formula; space group; case; expt.; theory; remark; result
CaAuGe2; Cmcm; -; -; DFT (LDA); doubtful: it includes the strain energy of another functional's geometry; heat of formation -0.51 eV per atom
GaRu4Sc5; P4/mmm; -; -; DFT-r2SCAN; -; "volume-specific absorption cross-section σ_abs/V of a small sphere in H₂O (400–700 nm) 13 μm²/μm³; volume-specific absorption cross-section σ_abs/V of a small sphere in H₂O (700–1350 nm) 9.5 μm²/μm³"
Pm-3m scandium fluoride (100)/C2/m alumina(100) stack; -; -; -; r2SCAN+rVV10 with HSE06 band edges; -; "valence band offset (ScF3 relative to Al2O3) -4.81 eV; conduction band offset (ScF3 relative to Al2O3) -2.66 eV"
C16H10CuF6N2O2; P-1; -; -; r2SCAN+rVV10; -; heat of formation -0.47 eV per atom
La3Sn; I4/mmm; -; La3Sn (Pm-3m): volume = 33.65 Å³/atom (diffraction); DFT-r2SCAN; -; volume per atom 32.2 Å3/atom
CO2; Pbcn; at 2 GPa; -; HSE06+D3; doubtful: two programs disagree under rVV10; volume strain ε_V -15.56 %
I-42d AgAlTe2(110) on I-42d CdSnAs2(110); -; -; -; r2SCAN+rVV10 with HSE06 band edges; not checked against measurements; "valence band offset (AgAlTe2 relative to CdSnAs2) -0.31 eV; conduction band offset (AgAlTe2 relative to CdSnAs2) 1.46 eV"
Ag2BaGeSn; I4mm; -; -; DFT-r2SCAN; -; "shortest Ag–Ge distance 2.71 Å; shortest Sn–Ge distance 2.72 Å; shortest Ba–Ag distance 3.57 Å"
Al4La2PtZn3; P-4m2; -; -; DFT-r2SCAN; -; "DOS at the Fermi level (SOC included) 0.39 per eV per atom; cohesion energy calculated with SO coupling 3.80 eV per atom"
α-molybdenum ditelluride; -; biaxial ε_∥ = +2%, (0001) plane; unstrained MoTe2 (P63/mmc): volume = 24.96 Å³/atom (diffraction); rev-vdW-DF2; -; volume per atom 26.3 Å3/atom
AuLaMgSi2; I-4m2; -; -; DFT-r2SCAN; -; "reflectance at a wavelength of 450 nm 49 %; reflectance at a wavelength of 550 nm 49 %; reflectance at a wavelength of 633 nm 47 %; reflectance at a wavelength of 650 nm 47 %"
CeS4Th; P4/mmm; -; -; DFT-r2SCAN; -; splitting of the top two valence bands 0.12 eV
MgO10V4; P-1; (001) surface plane, O termination above V, from the bulk band edges; -; DFT-HSE06; -; surface ionization potential 9.08 eV
Hf4Ir3Pd; Pm; -; -; DFT-r2SCAN; -; "shear modulus 47.3 GPa; Young modulus 130 GPa; Poisson's ratio σ 0.38; ρ_calc 16 g/cm3; B 169 GPa; A_U 1.5"
Ag2Ba6PtRh; P21/c; -; -; DFT-r2SCAN; -; "EFG tensor eigenvalue V_zz for Rh -0.92 ×10²¹ V/m²; quadrupole asymmetry parameter for rhodium 0.83; EFG tensor eigenvalue V_zz for Ag 2.79 ×10²¹ V/m²; quadrupole asymmetry parameter for silver 0.39"
MgMn2Cl6; C2/m; -; -; DFT-r2SCAN; "not the ground state; doubtful: it includes the strain energy of another functional's geometry"; heat of formation -1.81 eV per atom
CaPu(PO4)2; C2/m; -; -; r2SCAN+U; -; "formation energy relative to the convex hull 68 meV per atom; ρ_calc 4.87 g/cm3"
Mn3Fe2SiC; Cmcm; -; -; DFT-r2SCAN; -; "ρ_calc 6.76 g/cm3; decomposition energy (negative if stable) 38 meV per atom; cohesive energy per atom 4.62 eV per atom; electronic DOS g(E_F) 0.37 per eV per atom"
KSb2; C2/m; -; -; r2SCAN+rVV10; -; "per cent change in a-axis length for a unit-cell volume change of 1 per cent 0.47; percent change in lattice parameter b per 1% change in volume 0.14; percent change in lattice parameter c per 1% change in volume 0.40"
CoCs2S2; Ibam; at T = 300 K; -; r2SCAN+rVV10; -; "κ_L along a in a single 100 nm grain 0.77 W m-1 K-1; intragranular κ_lat along the b axis (grain size 100 nm) 0.44 W m-1 K-1; grain-interior phonon thermal conductivity parallel to c at 100 nm grain size 1.7 W m-1 K-1"
As2Pd4Y; Cmmm; -; -; DFT-r2SCAN; -; "4d-projected electron count per Y site in the occupied bands 1.9; centre of gravity of the occupied Y 4d states with respect to the Fermi energy -3.00 eV; 4d-projected electron count per Pd site in the occupied bands 9.3; centre of gravity of the occupied Pd 4d states with respect to the Fermi energy -3.14 eV; 4s-projected electron count per As site in the occupied bands 1.5; centre of gravity of the occupied As 4s states with respect to the Fermi energy -12.35 eV"
Mg3MnN4; Pmn21; -; -; DFT-r2SCAN; -; "intraband plasma frequency 0.81 eV; rms Fermi velocity ⟨v_F²⟩^(1/2) 0.87 ×10⁵ m/s; electrical resistivity times electron MFP 74.1 ×10⁻¹⁶ Ω m²; minimum plasma frequency 0.70 eV; plasma frequency along the direction where it is highest 0.90 eV; product of bulk resistivity and mean free path (ρ_0λ) along the optimal axis 59.0 ×10⁻¹⁶ Ω m²"
bismuth telluride iodide; P3m1; electrons; -; HSE06+SOC; -; peak thermoelectric power factor per relaxation time at 600 K for a thermopower magnitude of 100 μV/K or more 7.9 ×10¹⁰ W/(m K² s)
C-type scandium(III) oxide; -; vacant Sc site; -; PBE0; -; (3-/0) transition level above the valence band 2.15 eV